Computed values

Within DFT (r2SCAN), the (10-10) Mg4RhIrGe2 surface in P-6m2, #187 (top layer a half layer of Ge, then Mg2Rh and, on the other side, top layer a half layer of Ge, then Mg2Ir) is found to have a mean surface energy of 1.28 J/m² and a mean tensile surface stress averaged over directions of 1.4 N/m.

Within r2SCAN+rVV10, Ba2GaSnS5 in Cmc21, #36 is found to have a formation energy of -1.49 eV per atom.

Within DFT (r2SCAN), Sn2Ge2SeSTe2 in Pc, #7 (periodic 2/2 multilayer) is found to have a volume of 27.6 Å³ per atom.

Within DFT (r2SCAN), CuPtS2 in Pmna is found to have a formation energy of -0.39 eV per atom.

Zr6PtSn in Pm-3, #200 was studied in DFT (r2SCAN), where its states at the Fermi level per eV per atom of its element (Zr 4d) equals 1.21, its states at the Fermi level per eV per atom of its element (Pt 5d) equals 0.18, its states at the Fermi level per eV per atom of its element (Sn 5s) equals 0.039 and its states at the Fermi level per eV per atom of its element (Sn 5p) equals 0.16.

RbH2AsO3Se in Cm, #8 was studied in DFT (r2SCAN), where its distance to the next valence band equals 0.00 eV.

K2HfTiO5 in Cmc21, #36 was studied in DFT (r2SCAN), where its energy above hull equals 62 meV/atom, its cohesive energy equals 5.97 eV/atom, its density equals 4.69 g/cm³ and its formation energy with spin-orbit coupling equals -2.974 eV/atom.

Within r2SCAN+D3(BJ), D022 VPt3 in I4/mmm, #139 is found to have a volume of 14.5 Å³ per atom. In the lab, it shows a volume of 14.36 Å³/atom (diffraction).